B11 TiAu by r2SCAN -> electron-phonon coupling parameter λ_ep 0.24, share of the total EPC constant due to the three lowest-frequency phonon branches 36 %, superconducting transition temperature 0.00 K, superconducting Tc from anisotropic theory 0.00 K, phonon-enhanced Sommerfeld coefficient 2.9 mJ/(K² mol of formula units), sum of the spin-up and spin-down DOS at the Fermi energy 0.50 per eV per atom
ZrTi7N8 in Fm-3m by r2SCAN -> electron-phonon coupling parameter λ_ep 0.81, share of the total EPC constant due to the three lowest-frequency phonon branches 16 %, superconducting transition temperature 13 K, superconducting Tc from anisotropic theory 14 K, McMillan T_c 14 K, T_c^AD 15 K
Sr2NiCuSb2 in P-6m2 by r2SCAN -> electron-phonon coupling parameter λ_ep 0.20, share of the total EPC constant due to the three lowest-frequency phonon branches 21 %, superconducting transition temperature 0.00 K, superconducting Tc from anisotropic theory 0.00 K, phonon-enhanced Sommerfeld coefficient 7.4 mJ/(K² mol of formula units), sum of the spin-up and spin-down DOS at the Fermi energy 0.43 per eV per atom
Ca2IrPdZn in Imm2 by PBEsol + spin-orbit coupling -> electron-phonon coupling parameter λ_ep 0.22, share of the total EPC constant due to the three lowest-frequency phonon branches 38 %, superconducting transition temperature 0.00 K, superconducting Tc from anisotropic theory 0.00 K, phonon-enhanced Sommerfeld coefficient 5.6 mJ/(K² mol of formula units), sum of the spin-up and spin-down DOS at the Fermi energy 0.39 per eV per atom
TmCuAl in P-62m by r2SCAN -> electron-phonon coupling parameter λ_ep 0.39, share of the total EPC constant due to the three lowest-frequency phonon branches 24 %, superconducting T_c without 4f moments 0.23 K, T_c (anisotropic gap, no 4f moments) 0.28 K, T_c (McMillan, no 4f moments) 0.27 K, Allen–Dynes T_c neglecting 4f magnetic moments 0.27 K
YNi2B2C (yttrium nickel borocarbide) in I4/mmm by r2SCAN -> electron-phonon coupling parameter λ_ep 0.75, share of the total EPC constant due to the three lowest-frequency phonon branches 41 %, superconducting transition temperature 8.6 K, superconducting Tc from anisotropic theory 15 K, McMillan T_c 9.7 K, T_c^AD 10 K [expt.: superconducting temperature 15.5 K (body-centred tetragonal)]
Sr2Pb3 in P4/mbm by PBEsol + spin-orbit coupling -> electron-phonon coupling parameter λ_ep 0.64, share of the total EPC constant due to the three lowest-frequency phonon branches 33 %, superconducting transition temperature 1.1 K, superconducting Tc from anisotropic theory 1.1 K, McMillan T_c 1.3 K, T_c^AD 1.3 K
ScPt5Si in P4/mmm by r2SCAN -> electron-phonon coupling parameter λ_ep 0.17, share of the total EPC constant due to the three lowest-frequency phonon branches 30 %, superconducting transition temperature 0.00 K, superconducting Tc from anisotropic theory 0.00 K, phonon-enhanced Sommerfeld coefficient 6.1 mJ/(K² mol of formula units), sum of the spin-up and spin-down DOS at the Fermi energy 0.31 per eV per atom
YZn12 in I4/mmm by r2SCAN -> electron-phonon coupling parameter λ_ep 0.28, share of the total EPC constant due to the three lowest-frequency phonon branches 20 %, superconducting transition temperature 0.00 K, superconducting Tc from anisotropic theory 0.00 K, phonon-enhanced Sommerfeld coefficient 6.8 mJ/(K² mol of formula units), sum of the spin-up and spin-down DOS at the Fermi energy 0.17 per eV per atom
LaPtGe in I41md by PBEsol + spin-orbit coupling -> electron-phonon coupling parameter λ_ep 0.86, share of the total EPC constant due to the three lowest-frequency phonon branches 39 %, superconducting transition temperature 4.3 K, superconducting Tc from anisotropic theory 4.5 K, McMillan T_c 4.5 K, T_c^AD 4.7 K [expt.: electron–phonon coupling constant 0.67 (tetragonal LaPtSi-type, ordered ternary variant of alpha-ThSi2, by McMillan's formula, specific heat and Tc), superconducting temperature 3.53 K (tI12 (LaPtSi type))]
SrIrGa6 in P4/mmm by PBEsol + spin-orbit coupling -> electron-phonon coupling parameter λ_ep 0.52, share of the total EPC constant due to the three lowest-frequency phonon branches 32 %, superconducting transition temperature 0.92 K, superconducting Tc from anisotropic theory 0.91 K, McMillan T_c 1.1 K, T_c^AD 1.1 K
TiMo2AlC2 in P63/mmc by r2SCAN -> electron-phonon coupling parameter λ_ep 0.57, share of the total EPC constant due to the three lowest-frequency phonon branches 22 %, superconducting transition temperature 3.4 K, superconducting Tc from anisotropic theory 3.7 K, McMillan T_c 3.9 K, T_c^AD 4.0 K
C15 TaCr2 by r2SCAN -> electron-phonon coupling parameter λ_ep 0.77, share of the total EPC constant due to the three lowest-frequency phonon branches 21 %, superconducting transition temperature 7.9 K, superconducting Tc from anisotropic theory 7.7 K, McMillan T_c 8.5 K, T_c^AD 8.8 K
SrYSn6 in P4/mmm by PBEsol + spin-orbit coupling -> electron-phonon coupling parameter λ_ep 0.71, share of the total EPC constant due to the three lowest-frequency phonon branches 22 %, superconducting transition temperature 2.6 K, superconducting Tc from anisotropic theory 2.6 K, McMillan T_c 2.8 K, T_c^AD 2.9 K
NdPdGa in Pnma by r2SCAN -> electron-phonon coupling parameter λ_ep 0.65, share of the total EPC constant due to the three lowest-frequency phonon branches 33 %, superconducting T_c without 4f moments 2.0 K, T_c (anisotropic gap, no 4f moments) 2.0 K, T_c (McMillan, no 4f moments) 2.2 K, Allen–Dynes T_c neglecting 4f magnetic moments 2.3 K
SrSn in Cmcm by r2SCAN -> electron-phonon coupling parameter λ_ep 0.25, share of the total EPC constant due to the three lowest-frequency phonon branches 34 %, superconducting transition temperature 0.00 K, superconducting Tc from anisotropic theory 0.00 K, phonon-enhanced Sommerfeld coefficient 2.0 mJ/(K² mol of formula units), sum of the spin-up and spin-down DOS at the Fermi energy 0.34 per eV per atom